Computed values

According to DFT-r2SCAN, CsNpPuO6 (C2/m) has a magnetization of 0.20 T.
According to r2SCAN+rVV10, Sr3Te2S (P-3m1) (at 300 K) has a phononic part of the thermal conductivity of 4.0 W/(m K), an isotope-pure lattice thermal conductivity (LTC) of 4.1 W/(m K), a polycrystalline lattice thermal conductivity (100 nm grain size) of 2.9 W/(m K), a lattice component of thermal diffusivity of 3.4 mm²/s, a volumetric specific heat at constant volume of 1.20 MJ/(m³ K) and a heat-capacity-weighted anharmonic linewidth-to-frequency ratio in percent of 1.3.
In experiments on Ru2MnSi (Fm-3m), a = 5.887 Å (L21, 298 K). According to DFT-r2SCAN, Heusler Ru2MnSi (Fm-3m) has a cell length a of 5.883 Å.
At the DFT-r2SCAN level, MgAs2 (I4122) shows a calculated energy gap of 1.18 eV.
At the r2SCAN+rVV10 level, C13H11NO4 (P-1) shows a single-crystal elastic constant C44 of 8.3 GPa, a single-crystal elastic constant C55 of 11.6 GPa, a single-crystal elastic constant C66 of 10.0 GPa, a single-crystal elastic constant C14 of -4.4 GPa, a single-crystal elastic constant C15 of 2.6 GPa and a single-crystal elastic constant C16 of -5.6 GPa.
According to DFT-r2SCAN, RbK3Te2Br8I4 (Pm, #6) has a CBM effective mass of 0.58 m_e.
At the DFT-r2SCAN level, Mn4ZnInN2 (P-6m2, #187) shows a Bader partial charge averaged over Mn sites of 0.97 e, a Bader partial charge averaged over Zn sites of -0.32 e, a Bader partial charge averaged over In sites of -0.31 e and a Bader partial charge averaged over N sites of -1.62 e.
According to r2SCAN+U, scaled to measurement, YCuMg3S5 (C2/m) has a photoluminescence (PL) emission energy of divalent manganese from r2SCAN with a Hubbard U correction of 1.86 eV.
According to DFT-r2SCAN, SrMgSn (Pnma, #62) (remark: without LO-TO splitting) has an ω_max(Γ) of 231 cm^-1.
As measured, undoped Li2ZnSnSe4 (Pc) has a band gap of 2.0 eV (powder, diffuse reflectance). According to DFT-HSE06, Na replacing Li (NaLi) (site 1 of 2) in Li2ZnSnSe4 (Pc, #7) (substitution level 1/8) has a calculated width of the largest electronic gap close to EF of 2.601 eV and a calculated E_gap (HOMO-LUMO) of 2.601 eV.
According to DFT-PBEsol, Zn4AsPN6 (Cm, #8) (biaxial ε∥ = -1%, (010) plane) has a strain energy of 2.378 meV atom⁻¹ and a mean in-plane stress (negative in compression) of -3.510 GPa.
At the DFT-r2SCAN level, Ba5Gd8Zn4O21 (I4/m) shows a CBM effective mass of 2.90 m_e.
At the r2SCAN+rVV10 level, In4GeSb2Po (I-42m) shows an orbital-resolved DOS at EF for Po 6p (eV⁻¹ per Po atom) of 0.003.
According to DFT-r2SCAN, Ba2In4Ga3Sn (P-4m2, #115) has an orbital-resolved DOS at EF for Sn 5p (eV⁻¹ per Sn atom) of 0.20.
At the r2SCAN-L level, Ru2Al3 (I4/mmm, #139) shows an average volume per atom of 13.6 Å3/atom.
According to r2SCAN+rVV10, Ba3Pd6Sb2As (P-3m1, #164) has a density of states at the Fermi energy of 0.51 per eV per atom.
As measured, unstrained Ta2PdS6 (C2/m) has a volume of 19.25 Å³/atom (diffraction). According to r2SCAN+D3(BJ), Ta2PdS6 (C2/m) (-0.75% biaxial strain in the (001) plane) has an average volume per atom of 19.1 Å3/atom.
At the r2SCAN+rVV10 level, C3H4BrCdN3S (P21/c, #14) shows a Bader partial charge averaged over Cd sites of 1.14 e, a Bader partial charge averaged over C sites of 0.75 e, a Bader partial charge averaged over N sites of -0.99 e, a Bader partial charge averaged over H sites of 0.10 e, a Bader partial charge averaged over S sites of -0.19 e and a Bader partial charge averaged over Br sites of -0.63 e.
At the DFT-r2SCAN level, 99Ru Mössbauer spectroscopy of LaRu4P3 (P4/mmm, #123) shows a chemical isomer shift of Ru relative to ruthenium metal of -0.46 mm/s, a ruthenium nuclear quadrupole coupling e²Qq of 0.23 mm/s, an electric field gradient Vzz at Ru of 3.01 ×10²¹ V/m² and an asymmetry parameter of the electric field gradient at Ru of 0.25.
At the DFT-r2SCAN level, Ca8Mg (I4/mmm, #139) shows an electric field gradient Vzz at Mg of -0.08 ×10²¹ V/m², an asymmetry parameter of the electric field gradient at Mg of 0.00, a Mg quadrupolar coupling magnitude of 0.384 MHz and a highest pure quadrupole resonance frequency of magnesium of 0.115 MHz.
At the DFT-r2SCAN level, MgCrO4 (C2/m, #12) (T = 300 K) shows a phonon frequency below which 50% of the heat is carried of 113 cm^-1 and a phonon frequency below which 90% of the heat is carried of 330 cm^-1.
According to DFT-PBEsol, GeAs2 (Pa-3, #205) has an electronic density of states near the Fermi level (within about 0.4 eV) of 0.356 states/eV per atom.
According to r2SCAN with HSE06 band edges, Mg replacing La (MgLa) in La3CuGeS7 (P63, #173) (remark: further charges may be stable) has a luminescence band width at 300 K for capture of an electron by the defect with charge 0 of 0.38 eV.
At the r2SCAN, with independent particles level, CoPtAl (Cmcm, #63) shows a film extinction coefficient at 365 nm of 2.40 and a 365 nm refractive index (RI) of the film of 2.01.